First-principles data

Crystal; Space group; System; Functional; Remark; Highest Γ-point phonon frequency [cm⁻¹]; experimental value
rock-salt SnS; Fm-3m; -; PBEsol; without LO-TO splitting; 39; -
AgS2Y; I41md; -; r2SCAN; without LO-TO splitting; 297; -
B20 GaPd; -; -; PBEsol; without LO-TO splitting; 238; -
AgMo3; Pm-3m; -; LDA; without LO-TO splitting; 240; -
TeZn; -; -; LDA; without LO-TO splitting; 194; highest zone-centre phonon 177 cm⁻¹ (zinc blende, single crystal, 300 K, off-resonance Raman)
rock-salt LaTe; Fm-3m; -; PBEsol; without LO-TO splitting; 156; -
hcp Cd; -; uniaxially strained by -0.8% along [0001]; PBEsol; "doubtful; without LO-TO splitting"; 97; -
hexagonal close-packed Sn; -; -; PBEsol; without LO-TO splitting; 109; Sn (β-Sn, I41/amd): highest zone-centre phonon 132.5 cm⁻¹ (Γ5 mode, neutron scattering)
MoTi; Pm-3m; -; r2SCAN; without LO-TO splitting; 242; -
NaP3; R-3m; -; LDA; without LO-TO splitting; 717; -
TiPtAl2; P3m1; -; r2SCAN; without LO-TO splitting; 349; -
As2Cl2O3Zn; Pnma; -; r²SCAN+D4; without LO-TO splitting; 859; -